DFT (r2SCAN) run on a-Ni50W30B20 (remark: a learned potential made the glass) finished: Kubo-Greenwood resistivity at 300 K = 157 μΩ cm
r²SCAN+U run on Na4FeO4 (P-1) finished: largest atomic moment = 3.06 μB, magnetisation = 0.00 T, lead of parallel spins over the best other order = -4 meV per magnetic atom [experiment: ordered moment 3.36 μB (for Fe, give or take 0.12, at 2 K, by neutron diffraction, on a powder)]
hybrid DFT (HSE06) run on β-silicon nitride, pair made of germanium substituting for silicon and magnesium substituting for silicon (remark: the host may rearrange around Ge_Si–Mg_Si(+1)) finished: net spin moment (charge +1) = 1 μB
r²SCAN+rVV10 run on Li2TlScCl6 (No. 148) finished: field gradient Vzz (Sc) = 0.35 ×10²¹ V/m², field gradient's asymmetry (Sc) = 0.00, quadrupole coupling size (Sc) = 1.84 MHz, highest NQR line (Sc) = 0.394 MHz, field gradient Vzz (Cl) = 4.17 ×10²¹ V/m², field gradient's asymmetry (Cl) = 0.25
r²SCAN+U run on K4Co3F12 (C2/m) finished: electron mass (along b) = 34 m_e, electron mass (along a) = 36 m_e
DFT (r2SCAN) run on Sc3CO2 (No. 71) finished: absorption of a small sphere in water (400 to 700 nm) = 12 μm²/μm³, absorption of a small sphere in water (700 to 1350 nm) = 32 μm²/μm³
DFT (r2SCAN) run on high-barium disilicate finished: volume = 15.3 Å³ per atom [experiment: volume 15.19 Å³/atom (diffraction)]
r²SCAN+U run on Mg6ZnVO8 (P4/mmm) finished: electron density of states mass = 0.37 m_e, effective density of conduction states at 300 K = 5.7e+18 per cm³, distance to the next conduction band of its spin = 2.06 eV, hole mass = 5.6 m_e, hole density of states mass = 6.8 m_e, effective density of valence states at 300 K = 4.5e+20 per cm³
HSE06+BSE run on sulphur dioxide (No. 1) finished: binding energy of the lowest direct exciton = 3.101 eV, energy of the lowest bright exciton = 3.356 eV
derived from HSE06, and from the study of doping limits (r²SCAN, against HSE06's band edges) run on Cu2CdAl3PS5 (No. 81) finished: span between the two doping limits = 0.40 eV
HSE03 run on Cu2ZnSnS4 (I-42m), +2.25% uniaxial strain along [110], other dimensions held finished: theoretical band gap = 1.00 eV
r²SCAN+SOC run on CaSn2S3 (No. 139), holes (remark: The undoped crystal's own electrons and holes change the coefficient by 10 μV/K or more up to 10¹⁹ per cm³ at 600 K and up to 10¹⁹ at 900 K, and the second set's often at heavier doping and lower temperature too. Those values hang on the gap, and on giving electrons and holes the same relaxation time. r2SCAN usually makes a gap too narrow. HSE06 gives these bands a gap of 0.47 eV) finished: highest power factor over relaxation time (with a coefficient of at least 100 microvolt per K, 900 K) = 42 ×10¹⁰ W/(m K² s)
r²SCAN+U run on sodium manganese pyrophosphate (No. 2), (100) surface, O-terminated, with MnO beneath, from the bulk band edges finished: surface electron affinity = 0.63 eV
DFT (r2SCAN) run on Ag2NiMn2S6 (No. 12) finished: net moment = 0.00 μB per atom
r²SCAN+rVV10 run on CaIr2B2 (No. 70) finished: density = 10.19 g/cm³, energy above competing phases = -90 meV/atom, cohesive energy = 6.75 eV/atom, states at Fermi level = 0.14 per eV per atom
DFT-PBEsol run on SbAs2Se6 (No. 15), tellurium substituting for arsenic, 1 in 8 finished: density of states within about 0.4 eV of the Fermi level = 0.275 states/eV per atom
DFT (r2SCAN) run on Pa3N4Se (No. 123) finished: nearest neighbours (Pa–N) = 2.22 Å, nearest neighbours (Pa–Se) = 3.32 Å
DFT (r2SCAN) run on a-Fe74Si14Zr12 (remark: a learned potential made the glass) finished: density = 7.086 g/cm³, mean coordination = 12.435, mean bond length = 2.656 Å, formation energy = -0.076 eV/atom
DFT (r2SCAN) run on Ca8Sn2Te9 (No. 166), neutral calcium vacancy defect, Ca-rich finished: defect formation energy = 4.52 eV
RPA@r²SCAN run on aluminum arsenate (No. 82) finished: energy of formation = -2.27 eV per atom [experiment: AlAsO4 (P3121): formation enthalpy -1431.1 kJ/mol (298.15 K)]
r²SCAN+rVV10 run on K3Po2S (No. 189) finished: field gradient Vzz (Po) = 163 ×10²¹ V/m², field gradient's asymmetry (Po) = 0.00, field gradient Vzz (S) = 28.9 ×10²¹ V/m², field gradient's asymmetry (S) = 0.00, quadrupole coupling size (S) = 48.5 MHz, highest NQR line (S) = 24.2 MHz
DFT (r2SCAN) run on Cu2InSeS2 (No. 9), (010) surface, CuS-terminated, with InSe beneath finished: surface energy = 0.54 J/m²
r²SCAN+rVV10 run on PtAsSe4 (No. 12) finished: plasma frequency = 2.47 eV, rms Fermi velocity = 3.47 ×10⁵ m/s, resistivity times mean free path = 29.9 ×10⁻¹⁶ Ω m², lowest plasma frequency = 1.52 eV, highest plasma frequency = 3.04 eV, resistivity times mean free path along best axis = 21.5 ×10⁻¹⁶ Ω m²
DFT (r2SCAN) run on La3Rh2Zn9 (Immm) finished: plasma frequency = 3.39 eV, rms Fermi velocity = 4.17 ×10⁵ m/s, resistivity times mean free path = 19.2 ×10⁻¹⁶ Ω m², lowest plasma frequency = 2.62 eV, highest plasma frequency = 3.99 eV, resistivity times mean free path along best axis = 14.3 ×10⁻¹⁶ Ω m²